Computed values

Within r²SCAN0, Bi2Ge3O9 (P63/m) is found to have a volume of 15 Å³/atom. When it is measured, the volume is 14.86 Å³/atom (diffraction).
PtDyAs (P63/mmc) was studied in r2SCAN meta-GGA, where its states at the Fermi level per eV per atom of its element (Dy 5d) equals 0.34, its states at the Fermi level per eV per atom of its element (Pt 5d) equals 0.081, its states at the Fermi level per eV per atom of its element (As 4s) equals 0.010 and its states at the Fermi level per eV per atom of its element (As 4p) equals 0.092.
In substituting for Ge (4-fold site) in La2AgZn4Ge3 (C222) (1 in 9) was studied in optB88-vdW, where its density of states within about 0.4 eV of the Fermi level equals 0.329 states/eV per atom.
A v(O) center in WAg2O4 (Pnnm) (8h position, fractional coordinates 0.19, 0.42, 0.26, at the chemical potentials of the compound's decomposition products) was studied in r²SCAN with HSE06 band edges (remark: further charges may be stable), where its formation energy with Fermi level at valence band top (charge +2) equals -0.39 eV, its formation energy with Fermi level at valence band top (charge +1) equals 1.63 eV, its formation energy with Fermi level at valence band top (charge 0) equals 3.13 eV and its formation energy with Fermi level at valence band top (charge -1) equals 5.62 eV.
A W(Nb) center in NbGaO4 (C2/m) was studied in r²SCAN with HSE06 band edges (remark: further charges may be stable), where its zero phonon line (hole capture at charge 0) equals 4.12 eV, its relaxation energy (hole capture at charge 0) equals 1.03 eV, its mean phonon energy (hole capture at charge 0) equals 85 meV, its lower bound on the Huang Rhys factor (hole capture at charge 0) equals 12.1, its classical barrier to nonradiative capture (hole capture at charge 0) equals 2.34 eV and its emission peak if radiative (hole capture at charge 0) equals 3.10 eV.
Within r²SCAN + SOC, hole-type charge carriers in YSbSe3 (P21/m) (remark: The undoped crystal's own electrons and holes change the coefficient by 10 μV/K or more up to 10¹⁸ per cm³ at 900 K, and the second set's often at heavier doping and lower temperature too. Those values hang on the gap, and on giving electrons and holes the same relaxation time. r2SCAN usually makes a gap too narrow. HSE06 gives these bands a gap of 1.27 eV) is found to have a highest power factor over relaxation time (300 K) of 4.3 ×10¹⁰ W/(m K² s), a highest power factor over relaxation time (600 K) of 11 ×10¹⁰ W/(m K² s) and a highest power factor over relaxation time (900 K) of 17 ×10¹⁰ W/(m K² s).
AlZnEr (P63/mmc) was studied in r2SCAN meta-GGA (remark: 4f levels left out), where its calculated band gap equals 0.0 eV.
Within PBEsol+DMFT, Nb substituting for Si in CdI2-type SiS2 (P-3m1) (1 in 9) is found to have a largest lasting moment of a d shell in the paramagnet of 0.590 μB and a largest instantaneous moment of a d shell of 1.677 μB.
Within r²SCAN+rVV10, GaGeAsS (P3m1) is found to have a formation energy of -0.4 eV/atom.
Sn2CoSc6 (P-62m) was studied in r2SCAN meta-GGA, where its states at the Fermi level equals 0.77 per eV per atom.
Within r²SCAN+SOC, the (110) surface of RuRh2Pd (P4/mmm) (3.8 Å film) is found to have a surface energy of 2.5 J/m2.
Within r²SCAN0, gamma-CsPbI3 (Pnma) is found to have a calculated band gap of 4.1 eV.
W2TiZrC3 (Cm) was studied in PET-OMat-S (machine-learned potential) (remark: without LO-TO splitting), where its highest zone-center phonon frequency equals 707 cm-1.
CuKO (I4/mmm) (300 K) was studied in r2SCAN meta-GGA, where its lattice thermal conductivity equals 2.8 W/(m K), its isotopically pure lattice thermal conductivity equals 2.8 W/(m K), its lattice thermal conductivity in 100 nm grains equals 2.1 W/(m K), its lattice thermal diffusivity equals 1.5 mm²/s, its isochoric heat capacity equals 1.84 MJ/(m³ K) and its heat capacity weighted anharmonic linewidth percent of frequency equals 2.3.
PaKO2Se (P4mm) was studied in r2SCAN meta-GGA, where its r2SCAN gap without the coupling equals 1.96 eV.
CB electrons in Sn2PdFeNb2 (I-42d) was studied in r²SCAN + SOC (remark: The undoped crystal's own electrons and holes change the coefficient by 10 μV/K or more up to 10¹⁸ per cm³ at 600 K and up to 10¹⁹ at 900 K, and the second set's often at heavier doping and lower temperature too. Those values hang on the gap, and on giving electrons and holes the same relaxation time. HSE06 gives these bands a gap of 0.81 eV), where its Seebeck coefficient at 900 K (doping 1e+18 per cm³) equals -110 μV/K, its Seebeck coefficient at 900 K (doping 1e+19 per cm³) equals -263 μV/K, its Seebeck coefficient at 900 K (doping 1e+20 per cm³) equals -331 μV/K and its Seebeck coefficient at 900 K (doping 1e+21 per cm³) equals -156 μV/K.